Calculated properties

r²SCAN run on trirutile CuO6Ta2, Cu 2p core level, reference: copper, in space group 225 (remark: Divalent Cu's line probably comes out about 1.5 eV too low, so even the shift's sign may be wrong) finished: core-level binding energy shift due to initial-state effects = -0.34 eV
r²SCAN run on CaNi4O8 (R-3m, #166), O 1s core level, reference: IrO2, in space group 136 finished: core-level binding energy shift due to initial-state effects = -1.17 eV
r²SCAN run on La2O2Te (I4/mmm), La 3d core level, reference: fcc lanthanum, in space group 225 finished: core-level binding energy shift due to initial-state effects = -1.58 eV
r²SCAN run on columbite CuNb2O6, Cu 2p core level, reference: copper, in space group 225 (remark: Divalent Cu's line probably comes out about 2 eV too low, so even the shift's sign may be wrong) finished: core-level binding energy shift due to initial-state effects = -0.80 eV